Simulation summary

I-Cu<sub>2</sub>WSe<sub>4</sub> was studied in HSE06+D3, where its atomic volume equals 22 Å³/atom.

Within DFT (r2SCAN), NaCu(CN)<sub>2</sub> (P3m1) is found to have a formation energy per atom of 0.0 eV per atom.

Mg<sub>4</sub>PbSi (P4/mmm) was studied in DFT-PBEsol, where its density ρ equals 3.892 g/cc, its average distance from each atom to its closest neighbor equals 2.812 Å, its average distance between Pb and its 8 nearest neighbours equals 2.898 Å and its average distance between Si and its 8 nearest neighbours equals 2.795 Å.

ZnTiMoO<sub>6</sub> (R3) was studied in DFT (r2SCAN), where its net magnetic moment μ equals 0.0 μB/atom.

HfAs (P6<sub>3</sub>/mmc) was studied in r2SCAN+rVV10, where its formation energy per atom equals -1.1 eV per atom.

Measurements on BaMg2Sb2 (P-3m1) find a volume of 31.92 Å³/atom (diffraction). Within PET-OMAD-S (machine-learned potential), BaMg<sub>2</sub>Sb<sub>2</sub> (P-3m1) is found to have an atomic volume of 32 Å³/atom.

Within DFT (r2SCAN), TiTa<sub>2</sub>S<sub>6</sub> (P-31m) is found to have a density ρ of 5.44 g/cc, an energy above the convex hull of competing phases of 6 meV per atom, an atomisation energy per atom of 5.55 eV per atom and a DOS at the Fermi level of 0.43 per eV per atom.

Within DFT (LDA), a free-standing 2D crystal of SnS<sub>2</sub> (bilayer, parallel stacking, S over S) is found to have an interlayer binding energy of the bilayer of 0.083 J m⁻².

In experiments on GaP (F-43m), the hole mass is 0.5 m_e (298 K). Within revTPSS, zinc blende GaP is found to have an orientationally averaged effective hole mass (harmonic average) of 0.215 m_0.

Within DFT-PBEsol, Dy2Rh2CuBi2 (P-4m2) (remark: 4f moments left out) is found to have a net magnetic moment μ of 0.0 μB/atom.

LuTa3N4 (P63/mmc) was studied in DFT (r2SCAN), where its density ρ equals 14.43 g/cc, its energy above the convex hull of competing phases equals 49 meV per atom, its atomisation energy per atom equals 7.41 eV per atom and its DOS at the Fermi level equals 0.019 per eV per atom.

Within PET-OMat-S+D3(BJ) (machine-learned potential), a free-standing 2D crystal of Mo<sub>3</sub>SSe<sub>4</sub>Te (Cm) (N = 2 layers) is found to have a cleaving energy of 0.6 J m⁻².

OsSb<sub>2</sub>Te (P2<sub>1</sub>/c) (element: Sb) was studied in r2SCAN+rVV10, harmonic, where its r2SCAN frequency of the lowest optical mode at Γ (negative values denote imaginary frequencies) equals 56 cm⁻¹, its r2SCAN frequency of the highest-lying Γ phonon before the LO-TO correction equals 240 cm⁻¹, its lowest r2SCAN phonon frequency at zone-boundary points q = G/2 (negative if imaginary) equals 43 cm⁻¹, its phonon ω<sub>min</sub> (r2SCAN, negative if imaginary, else 0) equals 0 cm⁻¹, its maximum phonon frequency (r2SCAN) equals 247 cm⁻¹ and its phonon DOS centroid (r2SCAN) equals 150 cm⁻¹.

Sr3Sc2O5I2 (I4/mmm) was studied in r2SCAN+rVV10, where its formation energy per atom equals -3.2 eV per atom.

Within DFT (r2SCAN), YGa<sub>3</sub> (Pm-3m) is found to have a density ρ of 6.46 g/cc, an energy above the convex hull of competing phases of 53 meV per atom, an atomisation energy per atom of 3.70 eV per atom and a DOS at the Fermi level of 0.43 per eV per atom.

Within DFT-PBE, Mo<sub>3</sub>Al<sub>5</sub> (P4/mmm) is found to have an atomic volume of 15 Å³/atom.